Computed values

When rhombohedral CoRhF<sub>6</sub> (space group #148) (treated as non-magnetic) is calculated with r2SCAN meta-GGA, the elastic shear modulus is 53 GPa and the Young's modulus E is 130 GPa.
We ran DFT (PBEsol) on trigonal ordered Mg<sub>0.5</sub>Cd<sub>0.5</sub>S (space group #156) and found that its lattice parameter a is 4.076 Å, its c is 6.578 Å, its density is 3.523 g cm⁻³, its mean nearest-neighbour distance is 2.469 Å, its minimum distance from Mg to its nearest neighbors is 2.451 Å and its distance from Mg to its farthest first-shell neighbor is 2.460 Å.
When cubic Rb<sub>2</sub>GeCl<sub>6</sub> (space group #225) is calculated with r²SCAN+rVV10, the V/N is 26 Å^3/atom.
We ran revPBE on beta-NaS and found that its theoretical minimum direct band gap is 1.332 eV.
We ran r²SCAN+rVV10 on BaMnAsF (space group P4/nmm) and found that its formation energy per atom is -2.2 eV atom⁻¹.
When PdAuGaSb (space group P3m1) is calculated with DFT (PBEsol), the density is 10.56 g cm⁻³, the mean nearest-neighbour distance is 2.660 Å, the lattice parameter a is 4.001 Å, the c is 5.613 Å and the Ga-site bond length averaged over the 6 nearest neighbours is 2.674 Å.
When rhombohedral Pb<sub>2</sub>AlOsO<sub>6</sub> (space group #148) is calculated with r2SCAN meta-GGA, the magnetic moment is 0.0 Bohr magnetons per atom.
We ran r2SCAN meta-GGA on trigonal PbRu<sub>2</sub>O<sub>6</sub> (space group #162) and found that its V/N is 14 Å^3/atom.
We ran r2SCAN meta-GGA on tetragonal NdAc (space group #123) and found that its Nd d-state contribution to DOS(E<sub>F</sub>) is 1.1 per eV per Nd atom.
When tetragonal CsPbCl<sub>2</sub>Br (space group #123) is calculated with GW (G₀W₀@PBE), the theoretical minimum direct band gap is 3.034 eV. In experiments on CsPbCl2Br (alloy, Pnma), the band gap is 2.88 eV.
When trigonal BaZnSbH (space group #156) is calculated with G0W0 with spin-orbit coupling, the theoretical bandgap energy is 1.7 eV.
We ran r2SCAN meta-GGA on orthorhombic Pd<sub>3</sub>V<sub>2</sub>S<sub>8</sub> (space group #55) and found that its formation energy per atom is -0.7 eV atom⁻¹.
When tetragonal FeO (space group #131) is calculated with r²SCAN+rVV10, the density is 5.26 g cm⁻³, the crystal binding energy relative to isolated atoms is 5.17 eV atom⁻¹ and the electronic density of states at the Fermi level N(E<sub>F</sub>) is 0.33 per eV per atom. In the lab, FeO (Fm-3m) shows a cohesive energy of 933 kJ/mol, or 4.83 eV per atom (internal energy at 298 K, from thermochemical data). In the lab, FeO (wüstite, Fm-3m) shows a density of 5.7 g/cm³.
When alpha-Bi<sub>2</sub>O<sub>3</sub> (space group #14) is calculated with r2SCAN meta-GGA, the density is 9.27 g cm⁻³ and the crystal binding energy relative to isolated atoms is 3.90 eV atom⁻¹. As measured, it has a density of 9.371 g/cm³ (α (bismite), 298 K, X-ray density) and a cohesive energy of 3.61 eV per atom (heats of formation).
When tetragonal Rb<sub>2</sub>CuMnCl<sub>6</sub> (space group #127) is calculated with r²SCAN+rVV10, the density is 3.47 g cm⁻³, the crystal binding energy relative to isolated atoms is 3.43 eV atom⁻¹ and the electronic density of states at the Fermi level N(E<sub>F</sub>) is 0.064 per eV per atom.
When rhombohedral SrBiCrTcO<sub>6</sub> (space group #146) (double counting: following, kelvin: 600) is calculated with PBEsol+DMFT at 600 K, paramagnetic, the paramagnetic DMFT band gap is 1.9 eV, the largest screened local moment along one axis from paramagnetic DMFT is 2.9 μB and the largest single-axis instantaneous local moment from dynamical mean-field theory is 3.04 μB.
We ran r2SCAN meta-GGA on orthorhombic NaNdTi<sub>2</sub>O<sub>6</sub> (space group #26) and found that its optical dielectric constant is 5.43, its lowest zone-centre optical mode frequency is 100 cm-1, its highest zone-centre vibrational frequency including the LO shift is 881 cm-1 and its mean polar phonon frequency is 147 cm-1.
When ceria (CeO<sub>2</sub>) (biaxially strained by +0.75% in the (001) plane) is calculated with PET-OMat-S+D3(BJ) (machine-learned potential), the strain energy per atom is 1.746 meV per atom and the avg. in-plane stress (+ = tension) is 2.798 GPa.
When KPdIO6 (space group P312) is calculated with r²SCAN+rVV10, the max. Brillouin FOM (n⁷p²/ρv) is 235 10⁻⁹ m² s/kg, the pressure dependence of the mean index of refraction d⟨n⟩/dP is 7.90 10⁻³ per GPa, the maximum stress-optic coefficient is 22.88 per TPa and the maximum M<sub>2</sub> (longitudinal acoustic mode) is 10.78 10⁻¹⁵ s³/kg.
When tetragonal InAl<sub>2</sub>P<sub>3</sub> (space group #119) is calculated with DFT (PBEsol), the Voigt–Reuss–Hill shear modulus is 40.43 GPa, the aggregate Young's modulus Y (VRH) is 103.8 GPa, the elastic stiffness constant C<sub>11</sub> is 143.2 GPa, the elastic stiffness constant C<sub>12</sub> is 36.29 GPa and the elastic stiffness constant C<sub>13</sub> is 61.94 GPa.
When tetragonal HfH<sub>2</sub>Br<sub>2</sub> (space group #115) (element: H) is calculated with a learned potential, harmonic, on a structure that the potential relaxed and DFT didn't, the MLIP-predicted lowest ω<sub>opt</sub>(Γ) (< 0 if imaginary) is 60 cm-1, the MLIP highest zone-center phonon frequency without the non-analytical correction is 1675 cm-1, the minimum phonon frequency over cell-doubling q-points with a machine-learned interatomic potential (negative values denote imaginary frequencies) is 14 cm-1, the largest imaginary phonon frequency from a machine-learning potential (given as negative, 0 if none) is 0 cm-1, the maximum phonon frequency (machine-learning potential) is 1851 cm-1 and the ⟨ω<sub>ph</sub>⟩ (ML potential) is 520 cm-1.
We ran r2SCAN meta-GGA on monoclinic NaTaN<sub>2</sub> (space group #8) and found that its formation energy per atom is -1.1 eV atom⁻¹.
When tetragonal CoNiSi<sub>4</sub> (space group #123) is calculated with TPSS (remark: doubtful: it includes the strain energy of another functional's geometry), the ΔH<sub>mix</sub> relative to CoSi<sub>2</sub> (Fm-3m) and NiSi<sub>2</sub> (Fm-3m) is -41.97 meV per atom.
We ran r²SCAN+D4 on I-Cu<sub>2</sub>MoS<sub>4</sub> and found that its density is 3.98 g cm⁻³ and its signed distance to the hull of all other phases (positive above) is 59 meV per atom.
When AlN is calculated with LAK, the m<sub>h</sub>* (harmonic average over directions) is 0.708 mₑ.
We ran r2SCAN meta-GGA on rhombohedral HfTi<sub>2</sub>Ni<sub>9</sub> (space group #160) and found that its V/N is 12 Å^3/atom.
When tetragonal NaZnSb (space group #129) (biaxially strained by +1% in the (001) plane) is calculated with DFT (PBEsol), the lattice parameter a is 4.438 Å, the c is 7.345 Å, the density is 4.824 g cm⁻³, the mean nearest-neighbour distance is 2.905 Å, the minimum distance from Zn to its nearest neighbors is 2.754 Å and the distance from Zn to its farthest first-shell neighbor is 2.754 Å. When unstrained NaZnSb (tetragonal PbClF (Cu2Sb) type, P4/nmm) is measured, a = 4.42, c = 7.478 Å (single crystal, 173 K, single-crystal X-ray diffraction).
When monoclinic Na<sub>2</sub>SbBr<sub>5</sub> (space group #5) is calculated with r²SCAN+rVV10, the formation energy per atom is -1.2 eV atom⁻¹.
We ran r2SCAN meta-GGA on γ-TiAl (space group P4/mmm) and found that its basal-plane ρλ is 8.542 10⁻¹⁶ Ω m² and its ρ<sub>0</sub> × λ (∥ c) is 10.66 10⁻¹⁶ Ω m².
When cubic LuF<sub>3</sub> (space group #221) is calculated with r2SCAN meta-GGA, the magnetic moment is 0.0 Bohr magnetons per atom.
When rhombohedral CaCAs<sub>2</sub> (space group #166) is calculated with AM05 (remark: doubtful), the CBM effective mass is 0.88 mₑ.
We ran DFT-LDA on cubic BAs (space group #216) (P = 6 GPa) and found that its CBM effective mass is 0.29 mₑ.